[r²SCAN] EuHBr (space group P4/nmm): E_hull = 0.0 meV per atom, cohesive energy (E_coh) = 3.51 eV per atom, mass density = 6.21 g/cm^3
[r²SCAN] intermetallic La₃YPd₁₂ (space group P4/mmm): intraband plasma frequency = 4.22 eV, root-mean-square Fermi velocity = 7.18 ×10⁵ m/s, ρ_0 × λ = 20.3 ×10⁻¹⁶ Ω m², plasma frequency along the direction where it is lowest = 4.19 eV, highest plasma frequency ω_p in any direction = 4.28 eV, ρλ product along the best axis = 19.6 ×10⁻¹⁶ Ω m²
[r²SCAN] intermetallic CaMgAuZn (space group F-43m): intraband plasma frequency = 6.99 eV, root-mean-square Fermi velocity = 8.97 ×10⁵ m/s, ρ_0 × λ = 9.49 ×10⁻¹⁶ Ω m²
[r2SCAN, against HSE06's band edges] Be₂Si₂As₃P (space group C2), Cu_Be: acceptor CTL w.r.t. VBM = 0.18 eV, depth of the defect's deepest level from the nearer band edge = 0.18 eV
[r²SCAN] La2Mg5Ag3 (space group Cmc21): mean Bader charge on lanthanum atoms = 1.18 e, mean Bader charge on magnesium atoms = 1.15 e, mean Bader charge on silver atoms = -2.65 e
[HSE] rubidium hexafluorotungstate(V) (space group R-3), using the RbCrF₆ cell parameters (remark: without LO-TO splitting): highest-frequency Γ mode without LO–TO splitting = 706 cm⁻¹
[r²SCAN] intermetallic Y₆Pt₁₃Al₄ (space group Im-3m): atomic volume = 19 Å³ per atom; vs experimental value: volume = 18.30 Å³/atom (293 K, diffraction)
[TASK] Pb2Cd3S3Te2 (space group R3m): hole effective mass m_h* harmonically averaged over directions = 0.388 m_e
[r²SCAN] intermetallic SrCoZn₂Ga (space group P4/mmm): Re(ε) at 633 nm = 12, imaginary part of the dielectric function at 633 nm = 24
[GGA-PBEsol] lanthanum titanium oxide (La₄Ti₃O₁₂) (space group R-3), -1% equibiaxial strain in (11-20): hole effective mass m_h* harmonically averaged over directions = 1.183 m_e, elastic strain energy = 2.491 meV per atom, ⟨σ_∥⟩ (tension positive) = -3.076 GPa
[r2SCAN shifted to the HSE06 gap] barium yttrium tantalate (space group Fm-3m): direct-transition absorption onset at α = 10 × 10⁴ cm⁻¹ = 5.55 eV, α at 589 nm (direct transitions only) = 0.00 per μm, ideal solar cell efficiency for a 0.5 μm thick absorber with direct absorption only = 0.0 %
[r²SCAN] LaSO (space group Cmce): unit cell dimension a = 13.27 Å, unit cell dimension b = 5.951 Å, unit-cell parameter c = 5.945 Å, mass density = 5.291 g/cm^3, average nearest-neighbour interatomic distance = 2.293 Å; vs experimental value: a = 13.215, b = 5.943, c = 5.938 Å (diffraction, on the paper's own axes)